| Compound | Symmetry | Case | Method | Remark | Result | measured |
|---|---|---|---|---|---|---|
| La3WO6(BO3) | P63 | - | HSE06 | - | computed least direct gap 4.87 eV; computed band gap with spin-orbit coupling 4.83 eV; computed least direct gap with spin-orbit coupling 4.85 eV | - |
| Bi2F7 | P21/m | - | r2SCAN+rVV10 | - | computed least direct gap 2.05 eV; computed band gap with spin-orbit coupling 2.03 eV | - |
| FrSmSe2O8 | #147 | - | r2SCAN | 4f levels left out | computed least direct gap 4.91 eV; computed band gap with spin-orbit coupling 4.85 eV; computed least direct gap with spin-orbit coupling 4.85 eV | - |
| Al2BaSe4 | #82 | - | HSE06 | - | computed least direct gap 3.95 eV; computed band gap with spin-orbit coupling 3.83 eV | - |
| VMn2Cl6 | #12 | - | HSE06 | - | computed least direct gap 3.62 eV | - |
| Np2PaK3O9 | #164 | - | HSE06 | - | computed least direct gap 2.99 eV | - |
| Rb2BaPa2O7 | I4/mmm | - | HSE06 | - | computed least direct gap 4.98 eV; computed band gap with spin-orbit coupling 4.54 eV; computed least direct gap with spin-orbit coupling 4.54 eV | - |
| CeK2S3 | #12 | - | HSE06 | - | computed least direct gap 2.43 eV; computed band gap with spin-orbit coupling 2.35 eV | - |
| Ru2SrO4 | #11 | - | r2SCAN | - | computed least direct gap 0.83 eV | - |
| ZnK2PH | #11 | - | HSE06 | - | computed least direct gap 2.80 eV; computed band gap with spin-orbit coupling 2.67 eV | - |
| CsB3O5 | #19 | on the r2SCAN structure | PBE0 | - | computed least direct gap 8.01 eV | optical gap 7.42 eV (absorption edge) |
| Cd2SrCs3F9 | #164 | - | HSE06 | - | computed least direct gap 6.43 eV; computed band gap with spin-orbit coupling 6.42 eV | - |
| CuPt-ordered In2AsP | R3m | - | GW (G₀W₀@r2SCAN) | - | computed least direct gap 0.84 eV; quasiparticle weight at valence top 0.75; quasiparticle weight at conduction bottom 0.77; computed band gap with spin-orbit coupling 0.76 eV; computed least direct gap with spin-orbit coupling 0.76 eV | - |
| PuLaN2I | #11 | - | HSE06 | - | computed least direct gap 1.97 eV | - |
| PON | #9 | - | HSE06 | - | computed least direct gap 6.97 eV; computed band gap with spin-orbit coupling 6.84 eV | - |
| KLaPuBr6 | P-31c | - | HSE06 | - | computed least direct gap 1.54 eV | - |
| TiTl2O5 | #15 | - | HSE06 | - | computed least direct gap 2.38 eV; computed band gap with spin-orbit coupling 2.32 eV | - |
| KHg2F5 | P21/c | - | HSE06 | - | computed least direct gap 3.30 eV | - |
| CeBiCl6 | C2/m | - | HSE06 | - | computed least direct gap 4.27 eV | - |
| Rb2Be3S4 | Ibam | - | r2SCAN | - | computed least direct gap 3.85 eV | - |
| Na3Nd2YS6 | C2/m | - | HSE06 | 4f levels left out | computed least direct gap 3.41 eV | - |
| TiBa5N4F2 | #38 | - | HSE06 | - | computed least direct gap 1.62 eV; computed band gap with spin-orbit coupling 1.55 eV | - |
| ZrTh2Sr3P6 | #12 | - | r2SCAN+rVV10 | - | computed least direct gap 0.70 eV; computed band gap with spin-orbit coupling 0.27 eV | - |
| Ni3K2Te4 | #69 | - | HSE06 | - | computed least direct gap 1.27 eV; computed band gap with spin-orbit coupling 0.90 eV; computed least direct gap with spin-orbit coupling 1.25 eV | - |
| Cu2CaO3 | #59 | - | HSE06 | - | computed least direct gap 3.50 eV | - |
| Ga4Sc2O9 | #165 | - | r2SCAN | - | computed least direct gap 3.42 eV | - |
| SnP2S6 | #146 | on the r2SCAN+rVV10 structure | HSE06 | - | computed least direct gap 2.37 eV | - |
| PtNa6As2 | #166 | - | r2SCAN | - | computed least direct gap 0.46 eV; computed band gap with spin-orbit coupling 0.08 eV | - |
| CuBSeS | #9 | - | r2SCANh | - | computed least direct gap 2.27 eV; computed band gap with spin-orbit coupling 2.26 eV; density 5.00 g/cm³; energy above competing phases 10 meV/atom | - |
| ZnCdSeS | #24 | - | HSE06 | - | computed least direct gap 2.16 eV | Cd0.5Zn0.5S0.5Se0.5 (wurtzite, P63mc): band gap 2.45 eV (film, 300 K, optical transmission) |
| ZrMnO3 | #161 | - | r2SCANh | - | computed least direct gap 4.17 eV; density 5.34 g/cm³; energy above competing phases 29 meV/atom | - |
| C18H48Si4Sn | #146 | - | HSE06 | - | computed least direct gap 5.44 eV; computed band gap with spin-orbit coupling 5.30 eV; computed least direct gap with spin-orbit coupling 5.36 eV | - |